Computed values

TaMnRuSn (F-43m)
functional: r²SCAN
average partial charge on tantalum by Bader partitioning: 1.13 e
average partial charge on manganese by Bader partitioning: -0.18 e
average partial charge on ruthenium by Bader partitioning: -1.18 e
average partial charge on tin by Bader partitioning: 0.23 e

YbNiIn2 (Cmcm)
functional: r²SCAN
remark: One structure of this formula that might lie lower, YbNiIn2 (a second form in space group Cmcm, with 40 atoms in its primitive cell), went uncalculated, so the energy above the hull may be too low
E_hull: 0.0 meV atom⁻¹

P2I2O9 (Cc)
functional: r²SCAN
heat of formation: -1.3 eV/atom

orthorhombic beryllium silicon nitride (Pna21)
functional: Boltzmann equation in r2SCAN
wave-like tunneling fraction of the lattice thermal conductivity at 300 K from the Boltzmann transport equation with r2SCAN: 0.18 %
lattice thermal conductivity anisotropy ratio κ_max/κ_min at 300 K (BTE, r2SCAN): 1.06
lowest directional κ_L at 300 K (r2SCAN, phonon BTE): 144.57 W/(m·K)
mean relative spectral width of the phonon modes at 300 K from Boltzmann transport theory at the r²SCAN level: 0.16 %
orientationally averaged κ_lat at 300 K from r2SCAN: 149.2 W/(m·K)

C16H28Co2N2O22P4 (P-1)
functional: r2SCAN+rVV10 shifted to the HSE06 gap
direct absorption edge (α = 1 μm⁻¹): 4.07 eV
calculated blueshift of the absorption onset from the bandgap: 0.60 eV
direct absorption edge (α = 10 μm⁻¹): 4.11 eV
direct-transition absorption coefficient α(589 nm): 0.00 per μm
ideal solar conversion efficiency of a 0.5 micron thick PV cell without phonon-assisted absorption: 0.4 %

Li2BaGeTe4 (I-42m)
functional: r2SCAN+rVV10
heat of formation: -1.0 eV/atom

R-3 CaSnO3(0001) on Pbam Ca2SnO4(010)
functional: r2SCAN+rVV10
work of separation: 1.36 J/m2
shortest nearest-neighbour distance across the interface: 2.19 angstrom
interface dipole barrier: -0.246 eV

La2ZnGa3Al4 (P-4m2)
functional: r²SCAN
plasma frequency: 4.16 eV
rms Fermi velocity ⟨v_F²⟩^(1/2): 6.20 ×10⁵ m/s
ρ_0λ product: 19.1 ×10⁻¹⁶ Ω m²
lowest plasma frequency ω_p: 3.55 eV
maximum plasma frequency: 4.43 eV
ρλ product along the best axis: 17.7 ×10⁻¹⁶ Ω m²

magnesium wolframate (Pbcn)
functional: r²SCAN
mean on-site interatomic force constant (IFC) for Mg: 142 N/m
mean on-site interatomic force constant (IFC) for W: 809 N/m
mean on-site interatomic force constant (IFC) for O: 269 N/m

KBrI6 (R-3m)
functional: DD-RSH-CAM
remark: doubtful
extinction coefficient at 589 nm: 0.000

cubic trimagnesium dinitride
functional: HSE06
calculated maximum bandgap in the neighbourhood of the Fermi energy: 2.780 eV
calculated energy gap between occupied and unoccupied states: 2.780 eV
observed: band gap = 2.8 eV

rubidium difluoroiodate (Pca21)
functional: r²SCAN
largest electro-optic tensor element r_ij: 5.50 pm/V
(n³r)_max: 23.0 pm/V
largest n³r divided by the dielectric constant along the field: 4.40 pm/V